First-principles data

We ran MACE-MPA-0 (machine-learned potential) on Au [Im-3m] and found that its volume is 18 Å³/atom. As measured, Au (Fm-3m) has a volume of 16.96 Å³/atom (diffraction).